First-principles data

Compound & Space group & System & experiment & Theory & Average volume per atom [Å3/atom] \\
\hline
SrCaS2O8 & R-3 & - & - & r2SCAN & 12.9 \\
tetragonal CuNi2Fe & I4/mmm & - & - & r2SCAN & 11.1 \\
orthorhombic Cu5LaSi3 & Pnma & - & - & r2SCAN & 14.7 \\
rhombohedral Pt3PdNi2Sb6 & R-3 & - & - & HISS & 19.1 \\
GaP & - & - & volume 20.24 Å³/atom (diffraction) & PBEsol & 20.1 \\
cubic NaSi17 & Fd-3m & - & - & r2SCAN & 21.9 \\
orthorhombic Rh4Sm5 & Pnma & - & - & r2SCAN & 23.0 \\
cubic CdCu4Zr & F-43m & - & - & LDA & 13.6 \\
orthorhombic AgCNS & Pnnm & -3% biaxial strain in the (001) plane & unstrained AgCNS (Pnnm): volume 20.16 Å³/atom (diffraction) & MACE-MPA-0+D3(BJ) (machine-learned potential) & 19.9 \\
tetragonal Al2PtZn2IrMn2 & P-4m2 & - & - & HSEsol & 14.1 \\
LiNbO3-type TiZnO3 & R3c & +1.5% biaxial strain in the (0001) plane & - & rigid-ion Morse (force field) & 10.3 \\
Rb3Ca2UTe6 & C2/m & - & - & r2SCAN+rVV10 & 37.7 \\
orthorhombic Ir2Zr & Cmmm & - & Ir2Zr (Fd-3m): volume 16.61 Å³/atom (diffraction) & PBEsol & 15.9 \\
orthorhombic Pt5CaSb2 & Immm & - & - & r2SCAN & 19.6 \\
monoclinic TaGaO4 & C2/m & - & - & r2SCAN+rVV10 & 12.3 \\
orthorhombic GaAl3N2As2 & Amm2 & - & - & HSE06 & 15.8 \\
triclinic SrMo3B4O12 & P1 & - & - & r2SCAN+U & 11.2 \\
orthorhombic ZnBaO2 & Cmcm & at 10 GPa & ZnBaO2 (P3121) at ambient pressure: volume 16.84 Å³/atom (diffraction) & PET-OMat-S (machine-learned potential) & 14.8 \\
tetragonal GaInAsSb & P4/mmm & at 1 GPa & - & PBEsol & 22.8 \\
monoclinic AgRhY3 & C2/m & - & - & r2SCAN & 24.6 \\
rhombohedral ZnCd6Te7 & R3m & - & - & PBEsol & 33.3 \\
Mg2GeO4 & Fd-3m & +2.4% uniaxial strain along [001] & unstrained Mg2GeO4 (Fd-3m): volume 10.01 Å³/atom (diffraction) & PET-OMAD-S (machine-learned potential) & 10.2 \\
tetragonal GeSi5 & I-4m2 & -0.8% uniaxial strain along [001] & - & GFN1-xTB (tight binding) & 22.3 \\
Ni2CuZn & P4/mmm & - & - & r2SCAN & 11.2 \\